With r2SCAN meta-GGA, we obtain for Zn₅Ag₄Ca₂ (Fmmm) a convex hull distance ΔE_hull of 36 meV per atom, a cohesion energy of 2.30 eV atom⁻¹, a DOS at the Fermi level of 0.44 per eV per atom, a bare electronic specific heat coefficient γ of 11.4 mJ/(mol K²) and a mass density of 6.49 g/cm3.
Calculations on Ca2Au5Si (I4mm) with r2SCAN meta-GGA yield a convex hull distance ΔE_hull of 104 meV per atom, a cohesion energy of 3.78 eV atom⁻¹, a DOS at the Fermi level of 0.28 per eV per atom, a bare electronic specific heat coefficient γ of 5.28 mJ/(mol K²), a mass density of 9.77 g/cm3 and a ΔEf with SOC of -0.551 eV atom⁻¹.
Calculations on Li2ReBr6 (C2/m) with harmonic phonons (r2SCAN+rVV10, with PBEsol+U's Born charges) yield an upper-to-lower edge frequency ratio of the lowest phonon band gap (r2SCAN, 1 if no gap) of 1.09, a ZPVE (r²SCAN) of 27.3 meV per atom, a r2SCAN vibrational entropy at 298 K of 346.5 J/(mol K) and a harmonic heat capacity CV at 298 K (r2SCAN) of 213.3 J/(mol K).
Experiment gives ZnLi2Ge (low-temperature β, Li2ZnSi type, P-3m1) a density of 3.77 g/cm³ (X-ray density, X-ray diffraction). With r2SCAN meta-GGA, we obtain for ZnLi₂Ge (P6₃/mmc) a convex hull distance ΔE_hull of 0.0 meV per atom, a cohesion energy of 2.51 eV atom⁻¹, a DOS at the Fermi level of 0.08 per eV per atom, a bare electronic specific heat coefficient γ of 0.72 mJ/(mol K²) and a mass density of 3.90 g/cm3.
With PBEsol+DMFT, we obtain for Ni₃Al₃Co₂ (Pm) an electronic specific heat coefficient of 34.248 mJ/(mol K²).
Calculations on Au₄Ag (I4/m) with r2SCAN meta-GGA yield a convex hull distance ΔE_hull of 4 meV per atom, a cohesion energy of 3.36 eV atom⁻¹, a DOS at the Fermi level of 0.26 per eV per atom, a bare electronic specific heat coefficient γ of 3.05 mJ/(mol K²), a mass density of 17.02 g/cm3 and a ΔEf with SOC of -0.042 eV atom⁻¹.
Calculations on CuPd₅Mg₆ (Immm) with r2SCAN meta-GGA yield a convex hull distance ΔE_hull of 14 meV per atom, a cohesion energy of 3.49 eV atom⁻¹, a DOS at the Fermi level of 0.37 per eV per atom, a bare electronic specific heat coefficient γ of 10.4 mJ/(mol K²) and a mass density of 6.55 g/cm3.
Calculations on NiRhCoAl (Pmmm) with PBEsol+DMFT yield an electronic specific heat coefficient of 32.692 mJ/(mol K²).
With r2SCAN meta-GGA, we obtain for NiZr₃Si₃ (C2/m) a convex hull distance ΔE_hull of 0.0 meV per atom, a cohesion energy of 6.07 eV atom⁻¹, a DOS at the Fermi level of 0.44 per eV per atom, a bare electronic specific heat coefficient γ of 7.28 mJ/(mol K²) and a mass density of 6.00 g/cm3.
With r2SCAN+rVV10, we obtain for CrH₁₆C₈O₂Br₂ (P-1) an isochoric heat capacity CV at T = 50 K of 78 J/(mol K), an isochoric heat capacity CV at T = 100 K of 145 J/(mol K), an isochoric heat capacity CV at T = 200 K of 203 J/(mol K), an isochoric heat capacity CV at T = 298 K of 258 J/(mol K), an isochoric heat capacity CV at T = 600 K of 423 J/(mol K) and an isochoric heat capacity CV at T = 1000 K of 545 J/(mol K).
With r2SCAN meta-GGA, we obtain for Rh₂NiLa₆ (P2₁/c) a convex hull distance ΔE_hull of 44 meV per atom, a cohesion energy of 4.79 eV atom⁻¹, a DOS at the Fermi level of 1.05 per eV per atom, a bare electronic specific heat coefficient γ of 22.32 mJ/(mol K²) and a mass density of 6.75 g/cm3.
With r2SCAN meta-GGA, we obtain for Pt₉YSb₂ (P4/mmm) a convex hull distance ΔE_hull of 94 meV per atom, a cohesion energy of 5.48 eV atom⁻¹, a DOS at the Fermi level of 0.38 per eV per atom, a bare electronic specific heat coefficient γ of 10.7 mJ/(mol K²), a mass density of 17.19 g/cm3 and a ΔEf with SOC of -0.409 eV atom⁻¹.
With r2SCAN meta-GGA, we obtain for GaZn₆Au (P-1) a convex hull distance ΔE_hull of 59 meV per atom, a cohesion energy of 1.92 eV atom⁻¹, a DOS at the Fermi level of 0.24 per eV per atom, a bare electronic specific heat coefficient γ of 4.56 mJ/(mol K²), a mass density of 8.65 g/cm3 and a ΔEf with SOC of -0.036 eV atom⁻¹.
Calculations on Fe₆MgGe₄(0001) (R-3m) (t_film = 19.5 Å) with PBEsol+DMFT yield an electronic specific heat coefficient of 284.5 mJ/(mol K²).
With r2SCAN meta-GGA, we obtain for BaCu2CoSe4 (Ama2) an isochoric heat capacity CV at T = 50 K of 82.4 J/(mol K), an isochoric heat capacity CV at T = 100 K of 144.0 J/(mol K), an isochoric heat capacity CV at T = 200 K of 181.6 J/(mol K), an isochoric heat capacity CV at T = 298 K of 191.2 J/(mol K), an isochoric heat capacity CV at T = 600 K of 197.6 J/(mol K) and an isochoric heat capacity CV at T = 1000 K of 198.4 J/(mol K).
In experiments on Bi2Pd (I4/mmm), the Sommerfeld coefficient is 7.38 mJ/(mol K²) (at a low temperature, by relaxation calorimetry, on a single crystal). In experiments on Bi2Pd (alpha, monoclinic centrosymmetric, C2/m), the electron–phonon coupling constant is 0.54 (single crystal, by McMillan's formula, heat capacity with McMillan analysis). With Eliashberg theory (on r2SCAN's linear response, with PBEsol's spin-orbit correction), we obtain for beta-Bi₂Pd (spin-orbit: if heavy) a r2SCAN-based isotropic Migdal–Eliashberg critical temperature corrected for spin-orbit interaction where applicable of 6.5 K, an anisotropic Eliashberg Tc with the r2SCAN functional (incl. SOC correction, if any) of 6.7 K, a λe-ph of 1.70, an Allen–Dynes logarithmic average frequency of 4.4 meV, an electronic heat capacity coefficient calculated with r2SCAN, after any correction for spin-orbit interaction of 10.04 mJ/(mol K²) and a clean-limit London penetration depth (r2SCAN, with any spin-orbit correction) of 67 nm.